Calculated properties

trigonal indium gallium telluride (In2GaTe3) in P-3m1, -2% equibiaxial strain in (0001) by GGA-PBEsol => resistivity at 300 K 19.6 μΩ cm
HfZnIn in P63/mmc by GGA-PBEsol => resistivity at 300 K 27.0 μΩ cm
tetragonal intermetallic Ti2Ru4IrAl3 in P4mm by r²SCAN => resistivity at 300 K 15.2 μΩ cm
tetragonal strontium gold silicide (SrAu2Si2) in I4/mmm by PBEsol with spin–orbit coupling => resistivity at 300 K 17.0 μΩ cm
hexagonal intermetallic Ti2Zn2InGa in P-6m2 by r²SCAN (remark: doubtful) => resistivity at 300 K 43.9 μΩ cm
antiperovskite Ni3InN by r²SCAN => resistivity at 300 K 25.0 μΩ cm
PdNiIn2 in P4/mmm by r²SCAN => resistivity at 300 K 9.8 μΩ cm
shandite-type Ni3Sn2S2 by r²SCAN => resistivity at 300 K 36.0 μΩ cm [experiment: resistivity = 40 μΩ cm (polycrystal, 98% dense, 300 K, Linseis LSR3-800)]
Sr2LaCu in P4mm, on the lattice of Ca2LaCu by GGA-PBEsol (remark: doubtful) => resistivity at 300 K 129.7 μΩ cm
cubic intermetallic Ir2ZnAl in Fm-3m by r²SCAN => resistivity at 300 K 2.7 μΩ cm
tetragonal intermetallic SrMg2PtCd in I4mm by GGA-PBEsol => resistivity at 300 K 14.5 μΩ cm
fluorite-type nickel disilicide by r²SCAN => resistivity at 300 K 11.5 μΩ cm [experiment: resistivity = 50 μΩ cm (approximate)]
hexagonal intermetallic CaMgAl in P-62m by r²SCAN => resistivity at 300 K 27.4 μΩ cm
IrSi2 in Cmce by r²SCAN => resistivity at 300 K 16.0 μΩ cm
orthorhombic intermetallic Tm2NiSn6 in Cmmm by r²SCAN => resistivity at 300 K 17.0 μΩ cm
tetragonal tricopper silicide in I4/mmm by r²SCAN => resistivity at 300 K 5.8 μΩ cm [experiment: Cu3Si (phase not stated): resistivity = 53 μΩ cm (film, 293 K)]